Calculated properties

orthorhombic MnSn2Ti8 [Immm, orthorhombic] by r²SCAN -> free-carrier plasma frequency 1.80 eV, r.m.s. Fermi speed 1.92 ×10⁵ m/s, product of resistivity and mean free path 32.3 ×10⁻¹⁶ Ω m², plasma frequency along the direction where it is lowest 1.47 eV, maximum plasma energy ħω_p 2.29 eV, resistivity–mean free path product along the best axis 22.0 ×10⁻¹⁶ Ω m²
tetragonal AsMgPd5 [P4/mmm, tetragonal] by r²SCAN -> free-carrier plasma frequency 4.52 eV, r.m.s. Fermi speed 6.84 ×10⁵ m/s, product of resistivity and mean free path 17.0 ×10⁻¹⁶ Ω m², plasma frequency along the direction where it is lowest 4.25 eV, maximum plasma energy ħω_p 5.01 eV, resistivity–mean free path product along the best axis 13.4 ×10⁻¹⁶ Ω m²
orthorhombic As2NbPd [Pnma, orthorhombic] by r²SCAN -> free-carrier plasma frequency 2.99 eV, r.m.s. Fermi speed 4.57 ×10⁵ m/s, product of resistivity and mean free path 26.2 ×10⁻¹⁶ Ω m², plasma frequency along the direction where it is lowest 2.43 eV, maximum plasma energy ħω_p 3.35 eV, resistivity–mean free path product along the best axis 21.9 ×10⁻¹⁶ Ω m²
cubic HfMoV4 [F-43m, cubic] by r²SCAN -> free-carrier plasma frequency 2.93 eV, r.m.s. Fermi speed 1.66 ×10⁵ m/s, product of resistivity and mean free path 11.2 ×10⁻¹⁶ Ω m², degree of transport spin polarisation 2 %
orthorhombic Ga2ScZr [Amm2, orthorhombic] by r²SCAN -> free-carrier plasma frequency 3.53 eV, r.m.s. Fermi speed 3.67 ×10⁵ m/s, product of resistivity and mean free path 15.1 ×10⁻¹⁶ Ω m², plasma frequency along the direction where it is lowest 2.39 eV, maximum plasma energy ħω_p 4.61 eV, resistivity–mean free path product along the best axis 8.56 ×10⁻¹⁶ Ω m²
ε-niobium(III) nitride [P63/mmc, hexagonal] by r²SCAN -> free-carrier plasma frequency 2.47 eV, r.m.s. Fermi speed 4.41 ×10⁵ m/s, product of resistivity and mean free path 36.0 ×10⁻¹⁶ Ω m², plasma frequency along the direction where it is lowest 2.46 eV, maximum plasma energy ħω_p 2.49 eV, resistivity–mean free path product along the best axis 35.6 ×10⁻¹⁶ Ω m²; vs observed: NbN (Fm-3m): plasma energy 8.89 eV (film, Drude-Lorentz fit to a published dielectric function)
trigonal CHfSbZr [P-3m1, trigonal] by r²SCAN -> free-carrier plasma frequency 4.99 eV, r.m.s. Fermi speed 6.09 ×10⁵ m/s, product of resistivity and mean free path 12.5 ×10⁻¹⁶ Ω m², plasma frequency along the direction where it is lowest 4.06 eV, maximum plasma energy ħω_p 5.40 eV, resistivity–mean free path product along the best axis 10.6 ×10⁻¹⁶ Ω m²
tetragonal HfTiZnZr [P4mm, tetragonal] by r²SCAN -> free-carrier plasma frequency 3.74 eV, r.m.s. Fermi speed 3.28 ×10⁵ m/s, product of resistivity and mean free path 12.4 ×10⁻¹⁶ Ω m², plasma frequency along the direction where it is lowest 2.76 eV, maximum plasma energy ħω_p 4.14 eV, resistivity–mean free path product along the best axis 10.2 ×10⁻¹⁶ Ω m²
monoclinic CsNiPaSe3 [P21/m, monoclinic] by r2SCAN+rVV10 -> free-carrier plasma frequency 0.51 eV, r.m.s. Fermi speed 0.97 ×10⁵ m/s, product of resistivity and mean free path 251 ×10⁻¹⁶ Ω m², plasma frequency along the direction where it is lowest 0.15 eV, maximum plasma energy ħω_p 0.83 eV, resistivity–mean free path product along the best axis 106 ×10⁻¹⁶ Ω m²
Ba2Cu6GaAl [R-3m] by r²SCAN -> free-carrier plasma frequency 3.33 eV, r.m.s. Fermi speed 4.27 ×10⁵ m/s, product of resistivity and mean free path 20.2 ×10⁻¹⁶ Ω m², plasma frequency along the direction where it is lowest 3.23 eV, maximum plasma energy ħω_p 3.37 eV, resistivity–mean free path product along the best axis 20.2 ×10⁻¹⁶ Ω m²
tetragonal PtRuTi2 [P4/mmm, tetragonal] by r²SCAN -> free-carrier plasma frequency 4.84 eV, r.m.s. Fermi speed 3.60 ×10⁵ m/s, product of resistivity and mean free path 8.27 ×10⁻¹⁶ Ω m², plasma frequency along the direction where it is lowest 4.77 eV, maximum plasma energy ħω_p 4.88 eV, resistivity–mean free path product along the best axis 8.05 ×10⁻¹⁶ Ω m²
Pd6SnTeS [I4mm] by r²SCAN -> free-carrier plasma frequency 3.41 eV, r.m.s. Fermi speed 3.79 ×10⁵ m/s, product of resistivity and mean free path 18.3 ×10⁻¹⁶ Ω m², plasma frequency along the direction where it is lowest 2.38 eV, maximum plasma energy ħω_p 3.82 eV, resistivity–mean free path product along the best axis 14.4 ×10⁻¹⁶ Ω m²
tetragonal NbSn2Ti5 [P-4m2, tetragonal] by r²SCAN -> free-carrier plasma frequency 2.68 eV, r.m.s. Fermi speed 2.32 ×10⁵ m/s, product of resistivity and mean free path 17.5 ×10⁻¹⁶ Ω m², plasma frequency along the direction where it is lowest 2.66 eV, maximum plasma energy ħω_p 2.71 eV, resistivity–mean free path product along the best axis 17.1 ×10⁻¹⁶ Ω m²
monoclinic InRh3Te5 [P2/m, monoclinic] by r²SCAN -> free-carrier plasma frequency 2.13 eV, r.m.s. Fermi speed 3.16 ×10⁵ m/s, product of resistivity and mean free path 37.1 ×10⁻¹⁶ Ω m², plasma frequency along the direction where it is lowest 1.26 eV, maximum plasma energy ħω_p 2.96 eV, resistivity–mean free path product along the best axis 21.3 ×10⁻¹⁶ Ω m²
tetragonal Cr2N6Pu3 [I4/mmm, tetragonal] by r²SCAN -> free-carrier plasma frequency 1.66 eV, r.m.s. Fermi speed 1.65 ×10⁵ m/s, product of resistivity and mean free path 33.7 ×10⁻¹⁶ Ω m², plasma frequency along the direction where it is lowest 0.42 eV, maximum plasma energy ħω_p 2.01 eV, resistivity–mean free path product along the best axis 23.3 ×10⁻¹⁶ Ω m²
hexagonal Co4PtV [P6/mmm, hexagonal] by r²SCAN -> free-carrier plasma frequency 4.99 eV, r.m.s. Fermi speed 3.84 ×10⁵ m/s, product of resistivity and mean free path 9.15 ×10⁻¹⁶ Ω m², plasma frequency along the direction where it is lowest 4.31 eV, maximum plasma energy ħω_p 5.30 eV, resistivity–mean free path product along the best axis 8.25 ×10⁻¹⁶ Ω m²